Calculated properties

[PBEsol] AlNbCO in P3m1, No. 156: bulk elastic modulus = 155 GPa
[PET-OMAD-S (machine-learned potential)] MgS in P6_3mc, No. 186: bulk elastic modulus = 56 GPa [measured: MgS (Fm-3m): bulk modulus = 78.9 GPa]
[PET-OMAD-S (machine-learned potential)] ordered In0.25Sc0.25Al0.5N in R-3m, No. 166: bulk elastic modulus = 214 GPa
[PET-OMAD-S (machine-learned potential)] ordered KLiTe0.75S0.25 in I4mm, No. 107: bulk elastic modulus = 19 GPa
[PBEsol] LiBSnO4 in I-4: bulk elastic modulus = 82 GPa
[r2SCAN] ReB2-type OsB2: bulk elastic modulus = 339 GPa [measured: OsB2 (Pmmn): bulk modulus = 365 GPa (X-ray diffraction under pressure)]
[LDA] ordered InP0.5Sb0.5 in P-4m2, No. 115: bulk elastic modulus = 58 GPa
[PBEsol] Al3P2As in I-4m2, No. 119: bulk elastic modulus = 82 GPa
[r2SCAN+rVV10] marcasite-type RuTe2 in Pnnm: bulk elastic modulus = 120 GPa
[PET-OMat-S (machine-learned potential)] ScAlS2Se in P2/m: bulk elastic modulus = 54 GPa
[PBEsol] B1 CsH: bulk elastic modulus = 10 GPa [measured: bulk modulus = 8 GPa (NaCl structure)]
[PET-OMAD-S (machine-learned potential)] B1 RbCl, at a pressure of 1 GPa: bulk elastic modulus = 21 GPa [measured: RbCl (rock salt, Fm-3m) at ambient pressure: bulk modulus = 16.2 GPa (single crystal, 295 K, adiabatic, ultrasonic pulse)]
[PET-OMAD-S (machine-learned potential)] Ca4SO3 in Pm-3m, No. 221: bulk elastic modulus = 86 GPa
[PET-OMat-S (machine-learned potential)] RhPtCuAl3 in P4mm, No. 99 (remark: doubtful: the cell is unstable against strain in DFT): bulk elastic modulus = 157 GPa
[PET-MAD-S 1.6 (machine-learned potential)] HfZr2CN2 in P3m1: bulk elastic modulus = 209 GPa
[r2SCAN+rVV10] ordered Cs0.5Rb0.5KPt in P-3m1, No. 164: bulk elastic modulus = 20 GPa
[r2SCAN] Ti3Ni3SiP2 in P-62m, No. 189: bulk elastic modulus = 197 GPa
[r2SCAN] MgPt3S4 in Pm-3n, No. 223, nonmagnetic calculation: bulk elastic modulus = 137 GPa
[PET-OMat-S (machine-learned potential)] VCoNiSi3 in R3m, No. 160: bulk elastic modulus = 160 GPa
[PBEsol] rhombohedral Al4C3, under uniaxial strain of +2.4% in the [0001] direction: bulk elastic modulus = 154 GPa [measured: unstrained Al4C3 (R-3m): bulk modulus = 233 GPa]
[PBEsol] delafossite CuInO2: bulk elastic modulus = 135 GPa
[PET-MAD-S 1.6 (machine-learned potential)] ordered Hf0.25Zr0.25Ti0.5S2 in P1, No. 1: bulk elastic modulus = 96 GPa
[PET-OMat-S (machine-learned potential)] TiAgPt2 in P-6m2, No. 187: bulk elastic modulus = 139 GPa
[PBEsol] SrFe2As2 in Fmmm, No. 69: bulk elastic modulus = 83 GPa [measured: SrFe2As2 (I4/mmm): bulk modulus = 63.63 GPa (powder, 295 K, synchrotron X-ray diffraction in helium)]
[LDA] Ag2InGaTe4 in I-4: bulk elastic modulus = 52 GPa
[PET-OMAD-S (machine-learned potential)] ordered Mg0.5Zn0.5S0.5Se0.5 in R3m, No. 160: bulk elastic modulus = 57 GPa
[PBEsol] MoVC2 in R-3m: bulk elastic modulus = 343 GPa
[PET-OMAD-S (machine-learned potential)] Zn4S3O in P-43m, No. 215: bulk elastic modulus = 88 GPa
[PBE] In2GaAl3P6 in Cm: bulk elastic modulus = 73 GPa
[r2SCAN] Zr2Ir in I4/mcm: bulk elastic modulus = 140 GPa
[r2SCAN+rVV10] antifluorite Na2Te: bulk elastic modulus = 22 GPa
[PBE] FeTiS2 in P2_1/m, No. 11: bulk elastic modulus = 86 GPa